{"formula": "NaFeGe2O6 (C2/c, roughly, from the magnetic susceptibility, on a single crystal)", "source": "experimental", "Néel temperature [K]": 13}